First-principles data

| Crystal | Space group | Case | measured | Method | Remark | Result |
|---|---|---|---|---|---|---|
| Al2PbBr6 | No. 146 | - | - | rVV10 | - | lowest zone-center optical phonon frequency (negative if imaginary) 29.02 cm^-1 |
| NdYbS3 | No. 63 | at T = 600 K | - | r²SCAN | - | cutoff frequency for 50% of the phonon heat transport 49 cm^-1; cutoff frequency for 90% of the phonon heat transport 130 cm^-1 |
| Na2Y3AgSe6 | No. 12 | - | - | r2SCAN+rVV10 | - | electron effective mass mn* (density of states) 1.5 mₑ; effective density of states in the conduction band at room temperature 4.7e+19 per cm³; energy separation to the next conduction band 0.36 eV; mh* 0.73 mₑ; DOS effective mass m*_DOS (holes) 1.7 mₑ; VB effective density of states at room temperature 5.5e+19 per cm³ |
| alpha-cristobalite SiO2 | - | biaxial ε∥ = -0.5%, (001) plane | unstrained SiO2 (P42/mnm): optical gap 8.75 eV (single crystal, 290 K, optical absorption threshold) | DFT-LDA | - | computed lowest direct band-gap energy E_dir 5.455 eV |
| Mg4Rh2SnSi | No. 187 | - | - | r²SCAN | - | C_abs/V of a small sphere in water (400–700 nm) 21 μm²/μm³; C_abs/V of a small sphere in water (700–1350 nm) 4.7 μm²/μm³ |
| FeSbS | P21/c | at 300 K | - | r²SCAN | - | frequency ω at which the normalized cumulative κL of 100 nm grains reaches 50% 92 cm^-1; frequency ω at which the normalized cumulative κL of 100 nm grains reaches 90% 206 cm^-1 |
| ZnAl2Se3S | No. 1 | - | - | r²SCAN | - | S quadrupolar coupling constant CQ (absolute value) 13.7 MHz; max. NQR freq. (S) 6.87 MHz |
| Ba2CaSn2Sb4 | No. 12 | - | - | r2SCAN+rVV10 | - | formation enthalpy -0.77 eV/atom |
| amorphous ZnO-WO3-Ga2O3 (molar ratio 80.6:14.7:4.7) | - | - | - | r2SCAN+rVV10 | a learned potential made the glass; this method failed its lab check; its conductivities tend to be low | thermal conductivity (Allen-Feldman, 300 K) 0.676 W m-1 K-1; α(300 K) 0.259 mm²/s |
| LiBaAgAs2 | I-4m2 | - | - | r²SCAN | - | Ba 5p orbital occupancy per atom 6.0; barium 5p band centre (filled states only, Fermi level at zero) -14.10 eV; Ag 4d orbital occupancy per atom 9.8; silver 4d band centre (filled states only, Fermi level at zero) -5.31 eV; As 4s orbital occupancy per atom 1.7; arsenic 4s band centre (filled states only, Fermi level at zero) -11.15 eV |
| Na3CuF7 | No. 8 | - | - | r²SCAN | - | energy above hull (E_hull) 73 meV/atom; cohesive energy (E_coh) 3.44 eV/atom; crystal density 3.18 g/cm³ |
| hexagonal K2MnF6 | - | - | - | HSE | - | computed minimum vertical gap between the valence and conduction bands 5.73 eV |
| Ti3CuS | Cmcm | elements: metals | - | r²SCAN | - | minimum swap energy ΔE_swap over pairs of unlike atoms 1.19 eV |
| LaPdIn3 | No. 107 | - | - | GGA-PBEsol | - | lowest zone-center optical phonon frequency (negative if imaginary) 41.61 cm^-1; e-ph resistivity at room temperature (I ∥ ab) 28.30 μΩ-cm; c-axis electron-phonon resistivity at room temperature 38.60 μΩ-cm; electron-phonon coupling constant λ 0.555; electron mean free path at room temperature 5.556 nm |
| C8H12N2O2 | P21/c | - | - | r2SCAN+rVV10 | - | electron effective mass mn* (density of states) 19 mₑ; effective density of states in the conduction band at room temperature 2.1e+21 per cm³; energy separation to the next conduction band 0.00 eV; mh* 5.7 mₑ; DOS effective mass m*_DOS (holes) 9.9 mₑ; VB effective density of states at room temperature 7.9e+20 per cm³ |
| C-type Dy2O3 | - | Na at the Dy position (Na_Dy), lattice site 8a (0 0 0), growth environment most favourable for its incorporation | - | r2SCAN with HSE06 band edges | further charges may be stable | energy of defect formation with the Fermi level at the gap centre 0.38 eV |